First-principles data

formula & space group & system & functional & remark & result & expt. \\
\hline
PbCd3(CO3)4 & R32 & - & r2SCAN meta-GGA & - & E_above_hull 23 meV/atom; cohesion energy 5.01 eV/atom; density ρ 5.22 g/cc; ΔH$_{f}$ (incl. SOC) -1.462 eV/atom & - \\
platinum titanium oxide (Pt$_{2}$TiO$_{6}$) & P2/m, #10 & - & HSE06 hybrid DFT & - & formation energy from the elements -1.3 eV/atom & - \\
magnesium silver chloride (MgAgCl$_{3}$) & P2$_{1}$/m, #11 & (010) face, film thickness 13.0 Å & HSE06 hybrid DFT & - & surface ionization potential 7.5 eV & - \\
lead tungstate (101) with a silver(111) overlayer & - & - & r2SCAN+rVV10 & this method failed a lab check: a work of adhesion's change between two substrates & W$_{sep}$ 0.540 J/m²; adhesion work (no more than twice the surface energy of the metal) 0.537 J/m²; wetting angle θ 125 degrees & - \\
cobalt niobium telluride (CoNbTe$_{5}$) & Cmcm, #63 & - & r2SCAN+rVV10 & - & reflectivity for light of wavelength 450 nm 42 %; reflectivity for light of wavelength 550 nm 43 %; reflectivity for light of wavelength 633 nm 44 %; reflectivity for light of wavelength 650 nm 44 % & - \\
Nb-Ir compound NbIr$_{3}$ & P6$_{3}$/mmc, #194 & - & r2SCAN meta-GGA & - & minimum optical phonon frequency ω$_{min}$ at the Γ point (imaginary modes negative) 114.1 cm-1 & - \\
Sc2AuGa2 & P4/mbm & (110) surface, ending in half a plane of Au over Sc & r2SCAN meta-GGA & - & surface relaxation Δz of the outer Au atoms (relative to the slab center, outward positive) -0.27 Å & - \\
yttrium scandium sulfide (Y$_{3}$ScS$_{6}$) & P2$_{1}$/m, #11 & hole transport & HSE06 + spin-orbit coupling & - & maximum power factor divided by relaxation time at 300 K 5.3 ×10¹⁰ W/(m K² s); maximum power factor divided by relaxation time at 600 K 10 ×10¹⁰ W/(m K² s); maximum power factor divided by relaxation time at 900 K 13 ×10¹⁰ W/(m K² s) & - \\
rhombohedral Bi & R$\bar{3}$m, #166 & - & HSE06 + spin-orbit coupling & - & Seebeck coefficient S (undoped, DOS scattering, 300 K) -68 μV/K; Seebeck coefficient S (undoped, DOS scattering, 600 K) -61 μV/K; Seebeck coefficient S (undoped, DOS scattering, 900 K) -47 μV/K & - \\
La$_{2}$Cs$_{2}$SSe$_{3}$ & P3m1, #156 & - & HSE12 & - & theoretical direct band gap 3.650 eV & - \\
Pm-3m Ti3InN(110) on P63/mmc WS2(0001) & - & - & r2SCAN+rVV10 with HSE06 band edges & this method failed a lab check: a barrier's change between two metals on one substrate & electron injection barrier 0.581 eV; hole injection barrier 0.923 eV & - \\
trirutile CoSb$_{2}$O$_{6}$ & - & - & r2SCANh & - & spin magnetic moment of Co 2.61 μB & ordered moment = 3.3 μB (powder, for Co, neutron diffraction) \\
Cu$_{2}$Mg$_{3}$P$_{3}$O$_{12}$ & C2/c, #15 & - & HSE06 hybrid DFT & - & high-frequency dielectric constant 2.89; index of refraction (n) 1.70; birefringence 0.066; sub-bandgap reflectance 0.067; electronic polarizability α$_{e}$ 20.0 Å³ per formula unit & - \\
Co-Au-Sn compound CoAuSn & I4/mmm, #139 & - & r2SCAN meta-GGA & - & DOS near E$_{F}$ (about ±0.2 eV) 0.695 states/eV per atom & - \\
tantalum niobium gallium carbide (Ta$_{2}$Nb$_{4}$Ga$_{3}$C$_{3}$) & C2/c, #15 & - & r2SCAN meta-GGA & - & theoretical band gap with SOC 0.00 eV & - \\
cesium lead manganese chloride (CsPbMnCl$_{6}$) & P1, #1 & - & r2SCAN+U+rVV10 & - & conduction-band effective mass along b 1.1 m0; electron effective mass at 4° from the a axis 7.3 m0; electron mass 4° off the ab-plane normal 19 m0 & - \\